NaFe2F6 (P312)
functional: a learned potential, quasi-harmonic to first order, on a structure that the potential relaxed and DFT didn't
mean linear thermal expansivity at 300 K calculated with a machine-learned force field (MLFF): 21.6 ×10⁻⁶ K⁻¹
average Grüneisen parameter at 300 K from a machine-learning potential: 0.88
thermal pressure coefficient αK_T at 300 K (MLIP): 2.42 MPa/K
lattice thermal expansion coefficient (1/a)(da/dT) at 300 K with an ML potential: 5.5 ×10⁻⁶ K⁻¹
b-axis CTE at 300 K (ML potential): 5.5 ×10⁻⁶ K⁻¹
thermal expansion coefficient along the c axis at 300 K from a machine-learned potential: 53.9 ×10⁻⁶ K⁻¹

LiTiAl2 (I4/mmm)
functional: DFT-r2SCAN
theoretical density: 2.83 g/cm3
cohesive energy: 3.50 eV atom⁻¹
N(E_F): 0.51 per eV per atom

Li2Fe4S7 (P1)
functional: DFT-PBEsol
heat of formation: -0.5 eV atom⁻¹

CsCl-type NiAl, at 2.5 GPa
functional: DFT-PBEsol
density of states N(E) averaged over approximately E_F ± 0.2 eV: 0.408 states/eV per atom
mean Fermi velocity ⟨v_F⟩: 7.407 10⁵ m/s
shear modulus (VRH average): 81.53 GPa
Young's modulus (Voigt–Reuss–Hill average): 213.2 GPa
single-crystal elastic constant C11: 235.3 GPa
single-crystal elastic constant C12: 159.3 GPa
experiment: NiAl (B2, Pm-3m) at ambient pressure: Young's modulus = 206 GPa, C11 = 212 GPa (single crystal, 298 K), C12 = 143.2 GPa; NiAl (Pm-3m) at ambient pressure: shear modulus = 76 GPa

CsAlGe2S6 (P1)
functional: DFT-PBE
magnetization M: 0.0 Bohr magnetons per atom

Y3CuAl3Ge2 (P-62m)
functional: DFT-r2SCAN
shear modulus: 55.6 GPa
modulus of elasticity: 138 GPa

C2/c FeSiO3 clinopyroxene
functional: r2SCAN+U
theoretical density: 3.93 g/cm3
experiment: FeSiO3 (enstatite structure, Pbca): density = 4014 kg/m³, or 4.014 g/cm³ (298 K)

TaVMoSi6 (P2), -2.4% isotropic strain within the (001) plane
functional: AM05
calculated band gap: 0.0 eV

PdIBr (P21/c)
functional: mBJ
calculated Tran–Blaha modified Becke–Johnson (TB-mBJ) electronic band gap: 1.08 eV

In2S3 (R3m)
functional: DFT-r2SCAN
electron effective mass in the lightest direction: 0.19 m_e
effective electron mass m_n* in the direction of largest mass: 0.20 m_e
electron density-of-states effective mass: 0.19 m_e
energy separation to the next conduction band at the CBM: 1.99 eV
minimum energy separation to the next conduction band for states near the CBM: 1.91 eV
hole effective mass in the lightest direction: 1.18 m_e

KAuO (Imma)
functional: DFT-HSE06
calculated band gap: 2.9 eV

Pt2CuIn (P4/mmm), on the lattice of Pt2CuAl
functional: DFT-PBEsol
density of states N(E) averaged over approximately E_F ± 0.2 eV: 0.202 states/eV per atom
mean Fermi velocity ⟨v_F⟩: 7.588 10⁵ m/s

U5P2S3 (R-3m)
functional: DFT-r2SCAN
theoretical density: 10.08 g/cm3
formation energy ΔE_cp relative to the most competing phases: 4 meV atom⁻¹
cohesive energy: 5.91 eV atom⁻¹
N(E_F): 0.75 per eV per atom

LiCaSb (Pnma)
functional: DFT-HSE06
calculated direct band gap: 1.21 eV
calculated band-gap energy (incl. SOC): 1.05 eV

ZrTiAs (P4/nmm)
functional: DFT-r2SCAN
magnetization M: 0.0 Bohr magnetons per atom

RbSc3Bi2Te2 (R-3m)
functional: DFT-PBEsol
magnetization M: 0.0 Bohr magnetons per atom

ZrMoN2 (P-6m2)
functional: DFT (LDA)
density of states N(E) averaged over approximately E_F ± 0.2 eV: 0.538 states/eV per atom
mean Fermi velocity ⟨v_F⟩: 2.636 10⁵ m/s

ordered Hf0.5Zr0.5C (P-6m2)
functional: DFT-PBEsol
average volume per atom: 15 Å³/atom

Ba2CdAs2 (Cmc21)
functional: DFT-HSE06
calculated direct band gap: 1.03 eV

blue gold (AuIn2), +1.6% isotropic strain within the (001) plane
functional: DFT-PBEsol
theoretical density: 9.983 g/cm3
⟨d_NN⟩: 2.847 Å
shortest bond length from Au to its first coordination sphere: 2.847 Å
longest Au–X distance (X = first-shell neighbor): 2.847 Å
out-of-plane strain normal to (001): -1.891 %
experiment: unstrained AuIn2 (Fm-3m): density = 10.3 g/cm³

Na2RhSb (F-43m)
functional: DFT-r2SCAN
transparency bandwidth above the lowest plasmon energy: 0.00 eV
bandwidth of hyperbolic dispersion: 0.00 eV
C*_ab: 55
L* colour parameter: 76
CIELAB red–green component: 7
b*: 55

Na2NbSbO6 (P21/c)
functional: DFT-r2SCAN
theoretical density: 5.13 g/cm3
formation energy ΔE_cp relative to the most competing phases: 11 meV atom⁻¹
cohesive energy: 5.07 eV atom⁻¹

orthorhombic GeS (Pnma), sheet, 2 layers
functional: rev-vdW-DF2
energy of cleavage: 0.5 J m-2

NiF3 (R-3)
functional: DFT-HSE06
electronic band gap at the HSE06 level: 2.45 eV